Calculated properties

formula  space group  functional  anisotropic Eliashberg T_c [K]  experiment
YTh2  I4/mmm, no. 139  anisotropic Eliashberg theory in PBEsol  1.8  -
Ti4NbC4N  R-3m, no. 166  anisotropic Eliashberg theory in PBEsol  1.3  -
Nb4C3H  Pm-3m, no. 221  anisotropic Eliashberg theory in PBEsol  5.2  -
Na2BaZn  P4mm  anisotropic Eliashberg theory in PBEsol  0.0  -
RuB2-type osmium diboride  -  anisotropic Eliashberg theory in PBEsol  1.1  superconducting temperature = 2.1 K (by heat capacity, on a single crystal)
Mg3Ga  Pm-3m  anisotropic Eliashberg theory in PBEsol  0.8  -
scandium monoselenide  P6_3/mmc, no. 194  anisotropic Eliashberg theory in PBEsol  0.1  -
SrPd2Ge2  I4/mmm  anisotropic Eliashberg theory in PBEsol  2.8  superconducting temperature = 3.04 K